r2SCAN gives Ti5TaNb2 in Cm a ρλ product along the least favorable axis of 10.1 ×10⁻¹⁶ Ω m².

HSE06 predicts that La$_3$AuSiSe$_7$ in P6$_3$, No. 173 has a high-frequency dielectric constant of 7.51, an optical refractive index of 2.74, a birefringence Δn of 0.067, a normal-incidence reflectivity from ε$_∞$ of 0.217 and an α$_e$ of 50.3 Å³ per formula unit.

PET-OMAD-S (machine-learned potential) predicts that tetragonal LaPdZnPb2 in I-4m2 has a softest optical mode frequency at q = 0 (negative if unstable) of -58.26 cm^-1.

HSE06 gives Ag$_4$SeS in I4$_1$md, No. 109 a computed E$_g$^dir of 0.90 eV and a computed band gap with SOC of 0.88 eV.

r²SCAN+rVV10 gives Y$_2$AgSe in R$\bar{3}$m, No. 166 a n(Y 4d) per atom summed over filled states of 2.1, a DOS-weighted average of E − E$_F$ over occupied Y 4d states of -2.39 eV, a n(Ag 4d) per atom summed over filled states of 9.7, a DOS-weighted average of E − E$_F$ over occupied Ag 4d states of -5.25 eV, a n(Se 4p) per atom summed over filled states of 4.6 and a DOS-weighted average of E − E$_F$ over occupied Se 4p states of -4.64 eV.

In the lab, As2SO6 (phase not stated) shows a formation enthalpy of -1194.3 kJ/mol (298.15 K). r²SCAN+D4 gives As$_2$SO$_6$ in P2$_1$2$_1$2, No. 18 a formation energy per atom of -1.32 eV per atom.

Experiment gives Ta3N5 (Cmcm) a = 3.886, b = 10.212, c = 10.262 Å (diffraction, on the paper's own axes). rVV10 gives Ta3N5 in Cmcm an a-axis length of 3.912 Å, a cell length b of 10.391 Å and a cell length c of 10.425 Å.

r²SCAN with spin-orbit coupling, by independent particles and with the shift to HSE06's gap, at long wavelengths predicts that Tl2AlF5 in P4/mmm (gap: HSE06, wavelength: 589, thickness: 500) has an index of refraction n(λ → ∞) at the independent-particle level with spin-orbit effects of 1.70 and a long-wavelength birefringence in the independent-particle approximation with spin-orbit coupling of 0.046.

PBEsol, quasi-harmonic to first order gives Ni2RhIr2 in C2/m an average linear thermal expansion coefficient at 300 K (PBEsol) of 7.8 ppm/°C, a DFT-PBEsol average linear TEC in the range 300–1000 K of 8.5 ppm/°C, an average Grüneisen parameter at 300 K (PBEsol) of 2.20 and a PBEsol thermal pressure coefficient at 300 K of 7.03 MPa/K.

r2SCAN predicts that a neutral hafnium self-interstitial (Hf$_{i}$) in Hf$_3$Ge in P1, No. 1 (32-site supercell) has an average DOS within approximately ±0.4 eV of the Fermi level of 0.680 states/eV per atom.

HSE06 gives Pr$_4$Si$_2$O$_7$Se$_3$ in I4$_1$/amd, No. 141 (remark: 4f levels left out) a computed E$_g$^dir of 3.27 eV.

r2SCAN predicts that V2CrNi in P4/mmm has an optical absorption per unit volume of a small spherical particle in water between 400 and 700 nm of 8.1 μm²/μm³ and an optical absorption per unit volume of a small spherical particle in water between 700 and 1350 nm of 4.6 μm²/μm³.

HISS gives boron antimonide in F$\bar{4}$3m, No. 216 (structure from r2SCAN relaxation) a computed E$_g$^dir of 3.94 eV.

HSE06@PBE gives Hf$_2$GeSiO$_8$ in I$\bar{4}$, No. 82 ((001)-plane biaxial strain: +1.5%) a computed E$_g$ of 6.40 eV.

r2SCAN gives Sr$_2$Sc$_2$(B$_2$O$_5$)(BO$_3$)$_2$ in P$\bar{1}$, No. 2 (remark: without LO-TO splitting) a highest-frequency Γ mode without LO–TO splitting of 1368 cm^-1.

r2SCAN predicts that the (10$\bar{1}$) surface of ZrFe$_2$P$_{12}$ in C2/c, No. 15 has a ΔE$_{ads}$ of undissociated NH$_3$ at the r²SCAN level of -0.82 eV.

HSE06 gives Cs$_2$PaUO$_6$ in Fm$\bar{3}$m, No. 225 a computed E$_g$^dir of 3.83 eV.

r2SCAN predicts that Mg2Te2O7 in Cm has a conduction-band Fröhlich electron–phonon coupling constant of 3.33, a polaron binding energy for electrons of 210 meV, a polaron-renormalized electron effective mass of 2.6 m_0, a dimensionless Fröhlich hole–phonon coupling constant of 4.48, a polaron binding energy E$_p$ (holes) of 289 meV and a mean longitudinal optical phonon energy of 61 meV.

r2SCAN gives strontium oxyorthosilicate in P4/ncc, No. 130 an axial thermal expansivity (1/a)(da/dT) at 300 K of 13.1 ppm/°C, an axial thermal expansivity (1/b)(db/dT) at 300 K of 13.1 ppm/°C and a coefficient of thermal expansion (CTE) in the c direction at 300 K of 3.2 ppm/°C.

r²SCAN+rVV10 gives SrSc2O2 in I4/mmm a formation energy per atom of -2.45 eV per atom.

r2SCAN gives NaInHfF6 in P-31c an electron effective mass m* of 0.76 m_0.

r²SCANh gives Pb2Sb2O7 in Ima2 a computed E$_g$ of 3.24 eV.

r2SCAN gives MnRh$_6$Zn$_5$ in Cmmm, No. 65 a stiffness matrix element C$_{11}$ of 327 GPa, a stiffness matrix element C$_{12}$ of 92.8 GPa, a stiffness matrix element C$_{13}$ of 156 GPa, a stiffness matrix element C$_{22}$ of 323 GPa, a stiffness matrix element C$_{23}$ of 158 GPa and a stiffness matrix element C$_{33}$ of 262 GPa.

r2SCAN gives NdCuSb$_2$ in P4/nmm, No. 129 a wavelength at the reflectance minimum of 490 nm and a reflectivity at the dip of 45 %.

r2SCAN gives Pd$_4$Pt$_4$Sb in I4/mmm, No. 139 a ħω_p (intraband, unscreened) of 5.09 eV, a lowest bare plasma energy over all polarisations of 4.91 eV, a lowest plasmon frequency of 23.63 eV, a −ε$_1$/ε$_2$ at 633 nm of 0.53, a total solar absorptance of an opaque surface of 29 % and a light transmittance τ$_v$ of a 10 nm layer of 20 %.

r2SCAN predicts that Sc$_{12}$Ni$_5$Sn in Immm, No. 71 has a total spin magnetic moment with spin-orbit coupling of 0.95 μB per formula unit.

r²SCAN+rVV10 predicts that monoclinic Tl3Ca2USe6 in C2/m has a n(Tl 6s) per atom summed over filled states of 1.9, a mean energy of the filled thallium 6s states measured from the valence band edge of -4.19 eV, a n(Tl 6p) per atom summed over filled states of 1.0, a n(U 6d) per atom summed over filled states of 2.7, a n(U 5f) per atom summed over filled states of 2.8 and a mean energy of the filled uranium 5f states measured from the valence band edge of -0.73 eV.

r2SCAN predicts that FeRh2Ir8 in C2/m has a logarithmic derivative of the magnetic moment with respect to volume of 1.00 and an incompressibility K of 333 GPa.

r2SCAN gives Mg$_2$PdCu in P4/mmm, No. 123 a ħω_p (intraband, unscreened) of 7.92 eV, a lowest bare plasma energy over all polarisations of 7.77 eV, a lowest plasmon frequency of 8.00 eV, a −ε$_1$/ε$_2$ at 633 nm of 1.7, a total solar absorptance of an opaque surface of 20 % and a light transmittance τ$_v$ of a 10 nm layer of 40 %.

r²SCAN+rVV10 predicts that Zr$_4$S$_2$Se$_5$Te in P3m1, No. 156 (with the lattice vectors of Sn$_4$S$_2$Se$_5$Te) has a softest optical mode frequency at q = 0 (negative if unstable) of 15.24 cm^-1.

r²SCAN+rVV10 predicts that AgZn$_2$GaS$_4$ in I$\bar{4}$2m, No. 121 has a bulk modulus of 78 GPa.

r²SCAN+rVV10 predicts that a NiSi(111)/SiSe$_2$(100) junction (remark: this method failed a lab check: work of separation) has an interface separation energy of 0.51 J/m².